With r²SCAN+rVV10, we obtain for Li3OsBr8 (C222) a formation enthalpy of -0.93 eV atom⁻¹. Calculations on Na2Mn2(C2O4)(SO3)2·2H2O (C2/c) with r²SCAN+U+rVV10 yield an average manganese spin moment with its induced spin polarisation included of 5 μ_B. With SevenNet-l3i5 (machine-learned potential), we obtain for Au on the Pt site in NbPt<sub>2</sub> (Immm) (1 in every 18 substituted) an energy of substitution of 0.79 eV. With r²SCAN with HSE06 band edges, we obtain for Al on Si's site in SrSiN2 (P21/c) (remark: further charges may be stable) an unpaired-electron count n<sub>unp</sub> at a net charge of 0 of 1 and an unpaired-electron count n<sub>unp</sub> at a net charge of -1 of 0.00. With r2SCAN meta-GGA, we obtain for Ni<sub>2</sub>RhZr<sub>5</sub> (I4/mcm) an ε<sub>2</sub>^inter(0.5 eV) of 101, an ε<sub>2</sub>^inter(0.75 eV) of 80, an ε<sub>2</sub>^inter(1 eV) of 54, an ε<sub>2</sub>^inter(1.25 eV) of 44, an ε<sub>2</sub>^inter(1.5 eV) of 30 and an ε<sub>2</sub>^inter(2 eV) of 22. Calculations on fluorite O<sub>2</sub>Pa with r2SCAN meta-GGA yield a V/N of 13.4 Å3/atom. When O2Pa (Fm-3m) is measured, the volume is 13.90 Å³/atom (diffraction). Calculations on CSnTi<sub>2</sub> MAX phase with r2SCAN meta-GGA yield an energy below which phonons contribute half of the electrical resistivity at 77 K of 17 meV. Calculations on CHg<sub>2</sub>LaOs<sub>2</sub> (P4/mmm) with OFR2 yield a V/N of 18.1 Å3/atom. With r2SCAN meta-GGA, we obtain for CeHf3O8 (P1) an rms vibrational amplitude of O in the a direction at 298 K of 0.074 angstrom, an O rms displacement from equilibrium along b, ⟨u_b²⟩^(1/2), at 298 K of 0.077 angstrom and a r.m.s. amplitude of thermal vibration of O along the c-axis at T = 298 K of 0.074 angstrom. Calculations on a neutral Ga-site vacancy (site 3 of 3) in As<sub>6</sub>Ga<sub>5</sub>In (P-4m2) (24-atom supercell, referenced to the pure elements) with HSE06 hybrid DFT (remark: doubtful: it includes the strain energy of another functional's geometry) yield a defect formation energy of 4.11 eV. With r2SCAN meta-GGA, we obtain for Pt5Ge2 (C2/c) an electric field gradient V<sub>zz</sub> at Ge of -7.96 ×10²¹ V/m², an EFG asymmetry parameter η at the Ge site of 0.27, an absolute value of the nuclear quadrupole coupling constant of germanium of 37.7 MHz and a maximum germanium nuclear quadrupole resonance (NQR) frequency of 6.25 MHz. With r2SCAN meta-GGA, we obtain for Au<sub>2</sub>Cu<sub>5</sub>Pd (I4/mmm) an elastic shear modulus of 56.2 GPa, a modulus of elasticity of 152 GPa, a Poisson's ratio (μ) of 0.35, a crystallographic density D<sub>x</sub> of 12.6 g/cm^3, a B of 166 GPa and a universal anisotropy index (5G_V/G<sub>R</sub> + K<sub>V</sub>/K<sub>R</sub> − 6) of 1.0. With r²SCAN+U, we obtain for MgMn<sub>5</sub>O<sub>24</sub>P<sub>6</sub>Ti (P1) an electron mass 3° off the [1−10] direction of 5.6 m₀ and an electron mass 8° off the [111] direction of 23 m₀. Calculations on Hf<sub>4</sub>O<sub>2</sub>SnZn (P-6m2) with WC yield a DOS within ~0.2 eV of E<sub>F</sub> of 0.595 states/eV per atom. Calculations on RbBeSb (P-6m2) with HSE06 hybrid DFT yield a theoretical lowest direct band-gap energy E<sub>dir</sub> of 1.485 eV, a harmonic average of the effective mass of holes over crystal directions of 0.302 m₀, an arithmetic mean of the Voigt and Reuss shear moduli of 23.34 GPa, a Young's modulus (Voigt–Reuss–Hill average) of 56.19 GPa, an elastic constant C<sub>11</sub> of 92.79 GPa and an elastic constant C<sub>12</sub> of 23.11 GPa. Calculations on Cl<sub>4</sub>HgTi<sub>2</sub> (C2/m) with DFT-LDA yield a frequency of the lowest Γ-point optical mode (negative values denote imaginary frequencies) of 16.96 cm⁻¹. With r2SCAN meta-GGA, we obtain for Ag<sub>6</sub>Ga<sub>5</sub>Mg (C2/m) a worst-axis resistivity scaling figure of merit ρ<sub>0</sub> × λ of 13.8 ×10⁻¹⁶ Ω m². Calculations on Bi<sub>3</sub>N<sub>2</sub>Sr<sub>9</sub> (P-3m1) with r²SCAN+rVV10 yield an ε<sub>2</sub>^inter(0.5 eV) of 15, an ε<sub>2</sub>^inter(0.75 eV) of 6.9, an ε<sub>2</sub>^inter(1 eV) of 7.0, an ε<sub>2</sub>^inter(1.25 eV) of 6.9, an ε<sub>2</sub>^inter(1.5 eV) of 8.3 and an ε<sub>2</sub>^inter(2 eV) of 1.5. With r2SCAN meta-GGA, we obtain for a C<sub>6</sub>Cs<sub>2</sub>FeN<sub>6</sub>Rb(10-1) slab (P2<sub>1</sub>/c) (outermost layer N, subsurface C, N and N, from the bulk band edges) a valence band maximum below the vacuum level of 6.81 eV. With r²SCAN+rVV10 with HSE06 band edges, we obtain for a Sb-site vacancy in ordered GaSb<sub>0.75</sub>As<sub>0.25</sub> (P-43m) an ε(+1/-1) − E<sub>v</sub> of 0.15 eV and an E<sub>c</sub> − ε(+1/-1) of 0.32 eV. With r²SCAN + spin-orbit coupling, we obtain for holes in Cu2GaAlS4 (I-4) a Seebeck coefficient at 600 K and a carrier concentration of 1e+18 cm⁻³ of 704 μV/K, a Seebeck coefficient at 600 K and a carrier concentration of 1e+19 cm⁻³ of 507 μV/K, a Seebeck coefficient at 600 K and a carrier concentration of 1e+20 cm⁻³ of 317 μV/K and a Seebeck coefficient at 600 K and a carrier concentration of 1e+21 cm⁻³ of 160 μV/K. With GGA-PBEsol, we obtain for CaHfSi2O7 (C2) an elastic Debye temperature θ<sub>D</sub> of 530.0 K. With r²SCAN with HSE06 band edges, we obtain for interstitial Se in ordered ZnTe<sub>0.2</sub>Se<sub>0.8</sub> (I-4m2) (in the growth regime where the defect forms most readily) a defect formation enthalpy with the Fermi energy at midgap of 2.55 eV. With r²SCAN+rVV10, we obtain for C<sub>7</sub>H<sub>11</sub>MnN<sub>2</sub>O<sub>4</sub>P (P2<sub>1</sub>) a convex hull distance ΔE<sub>hull</sub> of 150 meV per atom, an E<sub>coh</sub> per atom of 4.73 eV atom⁻¹ and a crystallographic density D<sub>x</sub> of 1.90 g/cm^3.